Laboratory data

| composition | unit cell volume [Å³], measured |
|---|---|
| BaAl2Si2O8 (P-3, 13 atoms per cell, X-ray diffraction) | 187 |
| Cr2O3 (R-3c, hexagonal axes, Z = 6) | 284 |